{"compound": "Li3FeMoO5", "space_group": "P-1", "method": "r²SCAN+U", "remark": "the magnetic order is undecided", "largest atomic moment [μB]": 3.93, "magnetisation [T]": 0.00, "lead of parallel spins over the best other order [meV per magnetic atom]": -67}
{"compound": "Mn2Ga5", "space_group": "P4/mbm", "method": "GGA-PBE", "largest atomic moment [μB]": 2.31, "magnetisation [T]": 0.49, "size of the spin polarisation at Fermi level [%]": 18, "lead of parallel spins over the best other order [meV per magnetic atom]": 9, "lab value": "ordered moment 1.777 μB (for Mn, neutron diffraction), saturation moment per atom 0.3871 μB (magnetisation measurement)"}
{"compound": "Mg3IrO6", "space_group": "R3", "method": "r2SCAN meta-GGA", "density [g/cm³]": 5.74, "cohesive energy [eV/atom]": 5.00}
{"compound": "OsO2", "space_group": "P2_1/c", "method": "GGA-PBEsol", "density [g/cm³]": 11.82, "states at Fermi level [per eV per atom]": 0.62, "lab value": "OsO2 (phase not stated): density 11.4 g/cm³ (tetragonal)"}
{"compound": "delta-GaSe", "system": "ultrathin sheet, 2-layer slab", "method": "GLLB-SC", "mean electron mass [m_e]": 0.16}
{"compound": "ZrTi2Pt", "space_group": "P4_2/mmc", "method": "r²SCAN+rVV10", "volume [Å³/atom]": 17.2}
{"compound": "InGaAl2O6", "space_group": "R3", "system": "+1% uniaxial strain along [0001]", "method": "RPBE", "energy relative to the unstrained cell [meV/atom]": 0.881, "uniaxial stress, positive in tension [GPa]": 2.669}
{"compound": "ilmenite CdSnO3", "method": "derived from G0W0 from r²SCAN (with r²SCAN's spin-orbit coupling added)", "calculated mismatch between 2.3 eV and the gap by G0W0 with spin-orbit coupling [eV]": 0.78}
{"compound": "Fe3CrO6", "space_group": "C2/m", "method": "r²SCAN+U", "largest atomic moment [μB]": 3.91, "magnetisation [T]": 0.21, "lead of parallel spins over the best other order [meV per magnetic atom]": -192}
{"compound": "NbOBr3", "space_group": "Ama2", "method": "r²SCAN+rVV10", "hole mass in the heaviest direction [mₑ]": 11.76, "holes' distance to the next band at their edge [eV]": 0.84, "electrons' least distance to the next band, among the states near their edge [eV]": 0.16, "holes' least distance to the next band, among the states near their edge [eV]": 0.14, "electron mass in the lightest direction within the layers [mₑ]": 0.85, "ratio of the heaviest to the lightest electron mass within the layers": 5.1}
{"compound": "NaCa4Al3O9", "space_group": "R-3", "method": "r2SCAN meta-GGA", "energy of formation [eV/atom]": -3.05, "lab value": "Na2Ca8Al6O18 (phase not stated): formation enthalpy -2577.4 kcal/mol (298 K)"}
{"compound": "TlAlSBr2", "space_group": "P2_12_12_1", "method": "r²SCAN+rVV10", "energy of formation [eV/atom]": -1.14}
{"compound": "fluorite-type FeF2", "method": "GGA-PBE", "energy of formation [eV/atom]": -1.78, "lab value": "FeF2 (P42/mnm): formation enthalpy -712 kJ/mol (298 K, thermochemical tables)"}
{"compound": "RbSbF6", "space_group": "R-3", "method": "r2SCAN meta-GGA", "energy of formation [eV/atom]": -2.79}
{"compound": "Sr2CrOsO6", "space_group": "R-3", "method": "r2SCAN meta-GGA", "density [g/cm³]": 7.19, "energy above competing phases [meV/atom]": -78, "cohesive energy [eV/atom]": 5.65}
{"compound": "Rb2NbOBr5", "space_group": "I4mm", "method": "r2SCAN meta-GGA", "energy of formation [eV/atom]": -1.76}